DFT results

In the lab, CaCl2·2H2O (Pbcn) shows a volume of 14.76 Å³/atom (diffraction). Calculations on CaCl2·2H2O in Pbcn with r2SCAN+rVV10 yield an atomic volume of 14.1 Å^3/atom.